## monoclinic TaAlS4 [P2/m, #10]
r2SCAN+rVV10 results
elastic stiffness C11: 138 GPa
elastic stiffness C12: 33.1 GPa
elastic stiffness C13: 9.3 GPa
elastic stiffness C22: 169 GPa
elastic stiffness C23: 9.8 GPa
elastic stiffness C33: 36.4 GPa

## orthorhombic HfSi2C3 [Imm2, #44]
LDA results
hole effective mass (harmonic mean over directions): 0.908 m₀

## orthorhombic AuMg2Sr [Cmcm, #63]
r2SCAN results
ε′(633 nm): -6.5
imaginary part of the dielectric function at 633 nm: 12

## cubic Sc2O3, N-for-O substitution paired with a Si-for-Sc substitution
r2SCAN results
metastable (0/-) level relative to the valence band maximum: 4.51 eV
metastable (-/2-) level relative to the valence band maximum: 4.35 eV

## NdSeF [P4/nmm]
r2SCAN results
density of states effective mass for electrons: 0.45 m₀
effective density of states in the conduction band at 300 K: 7.5e+18 per cm³
energy of the next conduction band above the lowest one: 1.37 eV
valence-band hole effective mass: 0.55 m₀
density of states effective mass of holes: 1.6 m₀
valence-band effective DOS at 300 K: 4.9e+19 per cm³

## antifluorite Na2Se
PBEsol results
ΔHf: -1.04 eV/atom
measured: formation enthalpy = -343 kJ/mol, or -1.18 eV/atom (cubic, 298 K)

## Sc5HfIn2 [Pbam]
r2SCAN results
Vzz(Hf): -10.3 ×10²¹ V/m²
EFG asymmetry parameter η at the Hf site: 0.30
magnitude of the Hf quadrupole coupling constant: 842 MHz
maximum hafnium nuclear quadrupole resonance (NQR) frequency: 179 MHz
Vzz(In): 0.34 ×10²¹ V/m²
EFG asymmetry parameter η at the In site: 0.03

## tetragonal Rh3MnTi4 [P4/mmm, #123], (110) surface, 8.4 Å film
r2SCAN results
electron work function: 4.38 eV

## rhombohedral NpCe3Sr4N8 [R-3m, #166]
r2SCAN results
E above hull: 8 meV atom⁻¹
cohesive energy of the solid: 5.25 eV/atom
theoretical density: 6.82 g/cm³
formation energy with SOC: -1.395 eV/atom

## orthorhombic AlYGeO5 [Pbam, #55], +3.38% shear strain between [100] and [001]
HSE06 results
calculated lowest direct band-gap energy E_dir: 5.903 eV

## monoclinic Cu2ThK2S4 [C2/m, #12], +1% biaxial strain in the (100) plane
r2SCAN results
static dielectric constant ε0: 11.2

## monoclinic ThAu2MgS4 [C2/c, #15]
HSE06 results
V/N: 26.0 Å^3/atom

## trigonal PtCaSbO6 [P-31c, #163]
r2SCAN results
magnetic moment per atom: 0.11 μB/atom

## CuGaCOCl4 [P-1]
r2SCAN+rVV10 results
magnitude of the Ga quadrupole coupling constant: 17.7 MHz
maximum gallium nuclear quadrupole resonance (NQR) frequency: 8.93 MHz
Vzz(C): -7.56 ×10²¹ V/m²
EFG asymmetry parameter η at the C site: 0.00
Vzz(O): -4.28 ×10²¹ V/m²
EFG asymmetry parameter η at the O site: 0.10

## beta-Y2Si2O7 [C2/m], temperature: 300
r2SCAN results
c-axis κ_lat at 300 K from first-principles Boltzmann transport (r²SCAN): 8.38 W/m·K
phonon thermal conductivity divided by linear expansion coefficient at 300 K from r2SCAN: 4.95 MW/m
measured: thermal conductivity = 6.3 W/(m K) (polycrystal, 295 K, steady-state thermoreflectance)

## tetragonal Bi2ErO4I [P4/mmm, #123], hole-type charge carriers
r2SCAN with spin–orbit coupling results
maximum power factor divided by relaxation time at 300 K: 18 ×10¹⁰ W/(m K² s)
maximum power factor divided by relaxation time at 600 K: 34 ×10¹⁰ W/(m K² s)
maximum power factor divided by relaxation time at 900 K: 50 ×10¹⁰ W/(m K² s)